We ran r2SCAN+rVV10 on YScSe3 [Imm2] and found that its effective mass of electrons along the crystallographic a axis is 0.26 m_e, its electron effective mass along c is 0.55 m_e and its electron effective mass along b is 1.8 m_e. When monoclinic TaKSBr<sub>4</sub> [#5] is calculated with r2SCAN+rVV10, the calculated minimum direct band gap is 2.31 eV and the calculated energy gap including spin-orbit interaction is 2.11 eV. We ran DFT (r2SCAN) on tetragonal calcium carbide [#139] and found that its valence-band hole effective mass within the ab plane is 2.4 m_e and its hole effective mass along c is 4.0 m_e. When monoclinic Ni<sub>2</sub>Fe [#12] is calculated with DFT (r2SCAN), the total magnetic moment per atom is 1.45 μB/atom. Experiment gives Ni2Fe (alloy, Fm-3m) a saturation moment per atom of 1.444 μB (2 K, SQUID). When tetragonal GaCuSiTe<sub>4</sub> [#82] is calculated with WC, the orientationally averaged effective hole mass (harmonic average) is 0.247 m_e. We ran sX-LDA on monoclinic calcium pyroniobate [#12] and found that its calculated lowest direct band-gap energy E<sub>dir</sub> is 5.714 eV. We ran r2SCAN+U on tetragonal iron(II) niobate [#136] and found that its minimum niobium–oxygen bond distance d<sub>min</sub> is 1.97 Å and its minimum iron–oxygen bond distance d<sub>min</sub> is 2.10 Å. We ran DFT (r2SCAN) on orthorhombic GaZn<sub>5</sub>Rh<sub>2</sub> [#55] and found that its width of the hyperbolic frequency range is 0.00 eV and its average interband ε₂ between 800 and 2500 nm is 37. When rhombohedral GaRh<sub>3</sub>Sr<sub>2</sub> [#166] is calculated with DFT (r2SCAN), the CIE 1976 lightness is 81, the CIELAB a* (+ red, − green) is -3, the yellowness (b*) is 7 and the C* (CIELAB color) is 8. We ran PET-OMAD-S (machine-learned potential) on cubic Cu<sub>6</sub>Si<sub>2</sub>N [#225] and found that its lowest zone-center optical phonon frequency (negative if imaginary) is 50.94 cm^-1. When KNaTl2Br4 [P2/m] is calculated with mBEEF, the V/N is 35.5 Å³/atom. We ran DFT (r2SCAN) on monoclinic GaNiY<sub>2</sub> [#11] and found that its R(450 nm) is 49 %, its R(550 nm) is 51 %, its R(633 nm) is 54 % and its R(650 nm) is 55 %. When the 189Os nuclear gamma resonance (NGR) spectrum of monoclinic OsPb<sub>2</sub>SrO<sub>6</sub> [#14] is calculated with DFT (r2SCAN), the Os isomer shift relative to a ¹⁸⁹Ir source is -0.80 mm/s. When CoSc(BO3)2 [R-3] is calculated with DFT (r2SCAN), the modulus of rigidity (G) is 109 GPa and the Young's modulus is 278 GPa. When orthorhombic Pd<sub>2</sub>Ni<sub>2</sub>La<sub>3</sub>Si<sub>4</sub> [#71] is calculated with DFT (r2SCAN), the mean La Bader volume is 21.5 Å^3, the mean Ni Bader volume is 18.2 Å^3, the mean Pd Bader volume is 19.0 Å^3 and the mean Si Bader volume is 18.9 Å^3. When orthorhombic TaNi<sub>3</sub>(100) on monoclinic HgCdO<sub>2</sub>(11-1) is calculated with r2SCAN+rVV10 (remark: this method failed a lab check: work of separation), the ideal work of separation (W<sub>sep</sub>) is 3.12 J/m2.